DFT results

DFT (r2SCAN) gives Nd2TiN2S2 (I4/mmm, #139) (remark: without LO-TO splitting) a highest Γ-point phonon frequency of 511 cm-1.
PET-OMAD-S (machine-learned potential) gives CuAu-I AlGaAs2 (remark: without LO-TO splitting) a highest Γ-point phonon frequency of 358 cm-1.
DFT (PBEsol) gives carbon (Fd-3m, #227) (remark: without LO-TO splitting) a highest Γ-point phonon frequency of 1309 cm-1. Experimentally, C (Fd-3m) has a highest zone-centre phonon of 1332.3 cm⁻¹ (diamond, triply degenerate, only first-order mode, Raman).
PET-OMat-S (machine-learned potential) gives TaVC2 (P-6m2, #187) (remark: without LO-TO splitting) a highest Γ-point phonon frequency of 723 cm-1.
DFT (PBEsol) predicts that shandite-type Ni3Pb2Se2 (remark: without LO-TO splitting) has a highest Γ-point phonon frequency of 314 cm-1.
DFT (PBEsol) gives chalcopyrite AgGaSe2 (I-42d) (remark: without LO-TO splitting) a highest Γ-point phonon frequency of 237 cm-1. As measured, it has a highest zone-centre phonon of 254.8 cm⁻¹ (Raman scattering).
DFT (r2SCAN) gives hcp titanium (-1.2% (0001) biaxial strain) (remark: without LO-TO splitting) a highest Γ-point phonon frequency of 167 cm-1.
PET-OMAD-S (machine-learned potential) predicts that silver aluminium oxide (P63/mmc, #194) (remark: without LO-TO splitting) has a highest Γ-point phonon frequency of 761 cm-1. Measurements on AgAlO2 (3-layer polytype, R-3m) find a highest zone-centre phonon of 711 cm⁻¹ (powder, Raman).
r2SCAN+rVV10 gives Mo2O6·H2O (P-1, #2) (remark: without LO-TO splitting) a highest Γ-point phonon frequency of 3593 cm-1.
SevenNet-l3i5 (machine-learned potential) gives Sn2GeSi (P-4m2, #115) (remark: without LO-TO splitting) a highest Γ-point phonon frequency of 315 cm-1.
PET-OMAD-S (machine-learned potential) gives Ta2Co (I4/mcm, #140) (remark: without LO-TO splitting) a highest Γ-point phonon frequency of 289 cm-1.
DFT (r2SCAN) gives AlB2P3O12 (P1, #1) (remark: without LO-TO splitting) a highest Γ-point phonon frequency of 1279 cm-1.
DFT (PBEsol) predicts that NaAlSi (P4/nmm, #129) (at 4 GPa) (remark: without LO-TO splitting) has a highest Γ-point phonon frequency of 425 cm-1.
r2SCAN+rVV10 gives dipotassium disulfide (P-62m, #189) (remark: without LO-TO splitting) a highest Γ-point phonon frequency of 483 cm-1.
PET-MAD-S 1.6 (machine-learned potential) predicts that GaCu2 (I4/mmm) (remark: without LO-TO splitting) has a highest Γ-point phonon frequency of 204 cm-1.
DFT (r2SCAN) predicts that SnB3 (R-3m, #166) (remark: without LO-TO splitting) has a highest Γ-point phonon frequency of 760 cm-1.
DFT (PBEsol) predicts that LiCoSe2 (R-3m, #166) (remark: without LO-TO splitting) has a highest Γ-point phonon frequency of 271 cm-1.
DFT (r2SCAN) gives BaB2O2(OH)2 (C2/m, #12) (remark: without LO-TO splitting) a highest Γ-point phonon frequency of 2802 cm-1.
DFT (PBEsol) predicts that TiNbRu2 (P4/mmm, #123) (remark: without LO-TO splitting) has a highest Γ-point phonon frequency of 297 cm-1.
MACE-MPA-0 (machine-learned potential) predicts that NiTi2 (P-3m1, #164) (remark: without LO-TO splitting) has a highest Γ-point phonon frequency of 240 cm-1.
PET-OMAD-S (machine-learned potential) predicts that tantalum monophosphide (I41md, #109) (at 4 GPa) (remark: without LO-TO splitting) has a highest Γ-point phonon frequency of 404 cm-1. When TaP (I41md) at ambient pressure is measured, the highest zone-centre phonon is 411 cm⁻¹ (single crystal, Raman at room temperature).
rSCAN predicts that NaCl-type rubidium bromide (at 3 GPa) (remark: without LO-TO splitting) has a highest Γ-point phonon frequency of 121 cm-1. Experimentally, RbBr (Fm-3m) has a highest zone-centre phonon of 88 cm⁻¹ (film, far-infrared transmission).
MACE-MPA-0 (machine-learned potential) gives TiAgIn2 (P3m1) (remark: without LO-TO splitting) a highest Γ-point phonon frequency of 195 cm-1.
MACE-MPA-0+D3(BJ) (machine-learned potential) predicts that B2PSb (R3m, #160) (+1% (0001) biaxial strain) (remark: without LO-TO splitting) has a highest Γ-point phonon frequency of 566 cm-1.
PET-OMAD-S (machine-learned potential) predicts that rock-salt calcium monosulfide (remark: without LO-TO splitting) has a highest Γ-point phonon frequency of 229 cm-1. Experimentally, it has a highest zone-centre phonon of 229 cm⁻¹ (single crystal, infrared reflection).
CHGNet 0.3.0 (machine-learned potential) gives B1 zirconium(III) nitride (-3% (001) biaxial strain) (remark: without LO-TO splitting) a highest Γ-point phonon frequency of 324 cm-1.
DFT (PBEsol) predicts that copper indium disulfide (R-3m, #166) (remark: without LO-TO splitting) has a highest Γ-point phonon frequency of 428 cm-1. Experiment gives CuInS2 (I-42d) a highest zone-centre phonon of 328 cm⁻¹ (infrared spectroscopy).
hybrid DFT (HSE06) predicts that hexagonal lanthanum trihydroxide (P63/m, #176) (remark: without LO-TO splitting) has a highest Γ-point phonon frequency of 3867 cm-1. Experimentally, it has a highest zone-centre phonon of 3616 cm⁻¹ (hexagonal, powder, FT-IR).
PET-OMat-S (machine-learned potential) predicts that δ′-niobium(III) nitride (P63/mmc, #194) (remark: without LO-TO splitting) has a highest Γ-point phonon frequency of 642 cm-1.
PET-OMAD-S (machine-learned potential) gives Ga2AlAs3 (I-4m2, #119) (remark: without LO-TO splitting) a highest Γ-point phonon frequency of 364 cm-1.
DFT (PBEsol) gives rutile titanium(IV) oxide (P42/mnm, #136) (remark: without LO-TO splitting) a highest Γ-point phonon frequency of 795 cm-1. When it is measured, the highest zone-centre phonon is 24.78 THz (rutile, B2g mode, Raman scattering).
DFT (PBE) predicts that CdPbSe2 (P-4m2, #115) (remark: without LO-TO splitting) has a highest Γ-point phonon frequency of 149 cm-1.